Computed values

SrGaSn5 (No. 12)
functional: r²SCAN
theoretical band gap: 0.00 eV

Nb2V2PdIn (No. 35), [010] axis strained by -2.4%, remaining dimensions unchanged
functional: r²SCAN
theoretical band gap: 0.00 eV

Sc3Rh3GeAs2 (No. 189)
functional: r²SCAN
theoretical band gap: 0.00 eV

NaLiTi2O4 (No. 1)
functional: HSE
theoretical band gap: 1.73 eV

RbAgBiBr6 (No. 5)
functional: HSE
theoretical band gap: 1.16 eV

MgGa2Se4 (No. 121), fixed MgAl2Se4 cell
functional: LC-ωPBE
theoretical band gap: 6.79 eV
experiment: unstrained MgGa2Se4 (defect chalcopyrite-like, tetragonal, I-4): band gap = 2.96 eV (powder, 300 K, UV-Vis-NIR diffuse reflectance)

Ca2PdSi (No. 38)
functional: HSE
theoretical band gap: 0.00 eV

BaZnO2 (No. 166), under 1 GPa
functional: HSE
theoretical band gap: 3.87 eV

monoclinic Sm2SiO4Te
functional: HSE
remark: 4f levels left out
theoretical band gap: 2.51 eV

MgCo4(P2O7)4 (P1)
functional: HSE
theoretical band gap: 0.50 eV

Rb2HgBe2Br6 (No. 2)
functional: r2SCAN+rVV10
theoretical band gap: 4.49 eV

cubic KTaO3, initial space group P4mm
functional: DD-r2SCANH
theoretical band gap: 4.01 eV
experiment: band gap = 3.4 eV

NiTh6Cl15 (No. 229)
functional: HSE
theoretical band gap: 0.34 eV

HfSi2GeO8 (No. 35), under 4.5 GPa
functional: HSE
theoretical band gap: 4.76 eV

TiSn2Pt2Se10 (C2/m), at 1.5 GPa
functional: r2SCAN+D3(BJ)
theoretical band gap: 0.00 eV

Ti3Zn2Ge (No. 123)
functional: GGA-PBEsol
theoretical band gap: 0.00 eV

CsTlNpBr6 (No. 163)
functional: r2SCAN+U
theoretical band gap: 1.86 eV

Ni8Pt2Si (No. 12)
functional: HSE
theoretical band gap: 0.00 eV

calcite CaCO3 (No. 167)
functional: r2SCAN+D3
theoretical band gap: 5.82 eV

Cu3Li (No. 221)
functional: LAK
theoretical band gap: 0.00 eV

PdTeSe (No. 11)
functional: HSE
theoretical band gap: 0.00 eV

Pd3Pt2Sb (No. 65)
functional: r²SCAN
theoretical band gap: 0.00 eV

K4LaPu3O12 (No. 139)
functional: HSE
theoretical band gap: 2.12 eV

Ca2Sc3GaTe8 (No. 6), fixed Ca2Al3GaTe8 cell
functional: DD-r2SCANH
theoretical band gap: 1.81 eV

Sr2Ti2AsF5 (P21)
functional: r2SCAN+U
theoretical band gap: 0.00 eV

NaTlS3 (No. 36)
functional: HSE
theoretical band gap: 1.31 eV

GdNiGeSi (Cmcm)
functional: r²SCAN
theoretical band gap: 0.00 eV

KSrTaS4 (No. 11)
functional: HSE
theoretical band gap: 3.39 eV

BrF3 (No. 36)
functional: HSE
theoretical band gap: 4.07 eV

Cs4RbAuO2Se (P4/mmm)
functional: GGA-PBEsol
theoretical band gap: 1.23 eV

NiPt (No. 65)
functional: HSE
theoretical band gap: 0.00 eV
experiment: Pt0.5Ni0.5 (alloy, disordered fcc, Fm-3m): band gap = 0 eV (a metal, no gap)

KTlCuCl3 (No. 63)
functional: HSE
theoretical band gap: 3.15 eV